Computed values

triclinic SnAu$_2$Pd$_4$ (#1) was studied in DFT (r2SCAN), where its E above hull equals 47 meV/atom, its cohesive energy of the solid equals 4.07 eV/atom, its density of states at the Fermi energy equals 0.32 per eV per atom, its γ$_{bare}$ equals 5.18 mJ/(mol K²), its crystallographic density D$_x$ equals 13.58 g/cc and its energy of formation including the spin-orbit interaction equals -0.284 eV/atom.

Within DFT (r2SCAN), Sr2In3Sn2 (C2/m) is found to have an E above hull of 97 meV/atom, a cohesive energy of the solid of 2.92 eV/atom, a density of states at the Fermi energy of 0.48 per eV per atom, a γ$_{bare}$ of 7.84 mJ/(mol K²), a crystallographic density D$_x$ of 5.91 g/cc and an energy of formation including the spin-orbit interaction of -0.455 eV/atom.

CsAcNb2O7 (P4/mmm) was studied in r2SCAN, harmonic, where its upper edge divided by lower edge of the lowest-frequency gap in the r2SCAN phonon spectrum (set to 1 without a gap) equals 1.03, its zero-point vibrational energy (ZPVE) from the r2SCAN meta-GGA equals 57.7 meV/atom and its r2SCAN phonon entropy S$_{ph}$(298 K) equals 283 J/(mol K).

VWSn (I4/mmm) was studied in DFT (r2SCAN), where its E above hull equals 87 meV/atom, its cohesive energy of the solid equals 5.31 eV/atom, its density of states at the Fermi energy equals 0.53 per eV per atom, its γ$_{bare}$ equals 3.75 mJ/(mol K²), its crystallographic density D$_x$ equals 10.88 g/cc and its energy of formation including the spin-orbit interaction equals -0.001 eV/atom.

Within DFT (r2SCAN), ZnTi4N2S (P-6m2) is found to have an E above hull of 58 meV/atom, a cohesive energy of the solid of 5.53 eV/atom, a density of states at the Fermi energy of 0.48 per eV per atom, a γ$_{bare}$ of 9.12 mJ/(mol K²) and a crystallographic density D$_x$ of 5.24 g/cc.

Within DFT (r2SCAN), hexagonal Ir$_3$MgB$_2$ (#191) is found to have an E above hull of 10 meV/atom, a cohesive energy of the solid of 6.33 eV/atom, a density of states at the Fermi energy of 0.17 per eV per atom, a γ$_{bare}$ of 2.34 mJ/(mol K²), a crystallographic density D$_x$ of 13.44 g/cc and an energy of formation including the spin-orbit interaction of -0.405 eV/atom.

RhPdPtSn (F-43m) was studied in DFT (r2SCAN), where its E above hull equals 91 meV/atom, its cohesive energy of the solid equals 4.94 eV/atom, its density of states at the Fermi energy equals 0.36 per eV per atom, its γ$_{bare}$ equals 3.40 mJ/(mol K²), its crystallographic density D$_x$ equals 13.67 g/cc and its energy of formation including the spin-orbit interaction equals -0.300 eV/atom.

trigonal VInCaF$_6$ (#149) was studied in r2SCAN+U, where its S$_{vib}$(50 K) equals 48.6 J/(mol K), its S$_{vib}$(100 K) equals 107.1 J/(mol K), its S$_{vib}$(200 K) equals 205.2 J/(mol K), its S$_{vib}$(298 K) equals 279.0 J/(mol K), its S$_{vib}$(600 K) equals 424.8 J/(mol K) and its S$_{vib}$(1000 K) equals 536.4 J/(mol K).

Within DFT (r2SCAN), rhombohedral SnIn$_2$MgO$_6$ (#146) is found to have a S$_{vib}$(50 K) of 10 J/(mol K), a S$_{vib}$(100 K) of 41 J/(mol K), a S$_{vib}$(200 K) of 117 J/(mol K), a S$_{vib}$(298 K) of 186 J/(mol K), a S$_{vib}$(600 K) of 336 J/(mol K) and a S$_{vib}$(1000 K) of 458 J/(mol K).

Chevrel-phase Mo$_3$S$_4$ was studied in r2SCAN with the coupling to phonons, where its Sommerfeld coefficient γ (r2SCAN, SOC-corrected where applicable) equals 23.18 mJ/(mol K²). When it is measured, the Sommerfeld coefficient is 28 mJ/(mol K²) for Mo6S8 (Chevrel, heat capacity).

Within PBEsol+DMFT, L12 InNi$_3$ is found to have a Sommerfeld parameter γ of 26.556 mJ/(mol K²). Experiment gives InNi3 (P63/mmc) a Sommerfeld coefficient of 51.6 mJ/(mol K²) (with the phonons' share taken from Ni₃Sn, at a low temperature, from the heat capacity, on a sintered polycrystal).

tetragonal Ni$_9$Hf$_2$Mg (#123) (+2.4% biaxial strain in the (001) plane) was studied in PBEsol+DMFT, where its Sommerfeld parameter γ equals 44.05 mJ/(mol K²).

GaAl3N4 (Cm) was studied in DFT (PBEsol), where its min. optical phonon freq. at Γ (imag. as negative) equals 182.4 cm^-1, its average linear CTE at 300 K equals 3.091 10⁻⁶/K, its Grüneisen γ(300 K) equals 0.747, its C$_P$(T = 300 K) equals 127.68 J/(mol K) and its entropy at 298.15 K equals 95.68 J/(mol K).

Within DFT (r2SCAN), orthorhombic VZn$_2$N$_3$ (#36) is found to have a S$_{vib}$(50 K) of 6.6 J/(mol K), a S$_{vib}$(100 K) of 27.6 J/(mol K), a S$_{vib}$(200 K) of 72.6 J/(mol K), a S$_{vib}$(298 K) of 112.2 J/(mol K), a S$_{vib}$(600 K) of 199.8 J/(mol K) and a S$_{vib}$(1000 K) of 271.8 J/(mol K).

orthorhombic AlIr$_2$YB (#63) was studied in DFT (r2SCAN), where its E above hull equals 56 meV/atom, its cohesive energy of the solid equals 6.51 eV/atom, its density of states at the Fermi energy equals 0.40 per eV per atom, its γ$_{bare}$ equals 4.75 mJ/(mol K²), its crystallographic density D$_x$ equals 10.47 g/cc and its energy of formation including the spin-orbit interaction equals -0.872 eV/atom.

Within DFT (r2SCAN), Ba5Er8Zn4O21 (I4/m) is found to have an isochoric molar heat capacity at 50 K of 171 J/(mol K), an isochoric molar heat capacity at 100 K of 403 J/(mol K), an isochoric molar heat capacity at 200 K of 680 J/(mol K), an isochoric molar heat capacity at 298 K of 798 J/(mol K), an isochoric molar heat capacity at 600 K of 904 J/(mol K) and an isochoric molar heat capacity at 1000 K of 931 J/(mol K).

Within r2SCAN, quasi-harmonic to first order, at constant pressure, with the electrons' part, if any, monoclinic OsFeSi$_2$ (#4) is found to have a C$_p$(300 K) from r2SCAN of 89.6 J/(mol K).

Within r2SCAN+rVV10, BaSm2S4 (Pnma) is found to have a S$_{vib}$(50 K) of 28.0 J/(mol K), a S$_{vib}$(100 K) of 83.3 J/(mol K), a S$_{vib}$(200 K) of 175.7 J/(mol K), a S$_{vib}$(298 K) of 238.7 J/(mol K), a S$_{vib}$(600 K) of 357.0 J/(mol K) and a S$_{vib}$(1000 K) of 445.2 J/(mol K).

Within DFT (r2SCAN), Ti4CN3 (Pm-3m) is found to have an E above hull of 5 meV/atom, a cohesive energy of the solid of 6.82 eV/atom, a density of states at the Fermi energy of 0.36 per eV per atom, a γ$_{bare}$ of 6.80 mJ/(mol K²) and a crystallographic density D$_x$ of 5.30 g/cc.

orthorhombic Al$_7$Fe$_5$La (#44) was studied in DFT (r2SCAN), where its E above hull equals 19 meV/atom, its cohesive energy of the solid equals 4.33 eV/atom, its density of states at the Fermi energy equals 0.51 per eV per atom, its γ$_{bare}$ equals 15.5 mJ/(mol K²) and its crystallographic density D$_x$ equals 5.11 g/cc.

Within DFT (PBEsol), Ta2WRu (Fm-3m) is found to have a min. optical phonon freq. at Γ (imag. as negative) of 164.9 cm^-1, an average linear CTE at 300 K of 5.216 10⁻⁶/K, a Grüneisen γ(300 K) of 1.723, a C$_P$(T = 300 K) of 96.44 J/(mol K) and an entropy at 298.15 K of 131.96 J/(mol K).

Within PBEsol+DMFT, tetragonal PtTi$_2$Si$_2$ (#127) is found to have a Sommerfeld parameter γ of 10.200 mJ/(mol K²).

tetragonal Zn$_5$V$_4$ (#139) was studied in DFT (r2SCAN), where its cohesive energy of the solid equals 2.98 eV/atom, its density of states at the Fermi energy equals 0.55 per eV per atom, its γ$_{bare}$ equals 11.70 mJ/(mol K²) and its crystallographic density D$_x$ equals 7.13 g/cc.

Within DFT (r2SCAN), a-Fe$_{52}$Co$_{28}$Zr$_{20}$ (remark: a learned potential made the glass; some cells are partly ordered) is found to have a lattice vibrational entropy at 300 K of 3.81 k_B per atom and an energy of zero-point motion of 33.5 meV/atom.